Simulation summary

| Crystal | Space group | Theory | Volume per atom [A^3/atom] | experiment |
|---|---|---|---|---|
| Ag3Mg3Sc4 | No. 99 | DFT-r2SCAN | 21 | - |
| CuBiO2 | No. 194 | DFT-HSE06 | 17 | - |
| Ga3ZnY2 | No. 156 | DFT-r2SCAN | 20 | - |
| InAcSe2 | No. 166 | PET-OMat-S (machine-learned potential) | 35 | - |
| ordered Hf0.75Ti0.25Cr2 | No. 156 | DFT-r2SCAN | 15 | - |
| ZnSb (zinc monoantimonide) | No. 14 | r2SCAN+rVV10 | 25 | ZnSb (Pbca): volume 24.41 Å³/atom (diffraction) |
| Zr6Ge2N | No. 162 | PET-MAD-S 1.6 (machine-learned potential) | 21 | - |
| ZrGeTe4 | Cmc21 | r2SCAN+D4 | 30 | volume 29.04 Å³/atom (150 K, diffraction) |
| C19H17NS2 | No. 2 | r2SCAN+rVV10 | 10 | - |
| Zn5AuAg4 | No. 123 | DFT-r2SCAN | 16 | - |
| Nb15Si4N21 | No. 187 | DFT-r2SCAN | 11 | - |
| ZnTi5Sb2 | No. 140 | DFT-r2SCAN | 18 | - |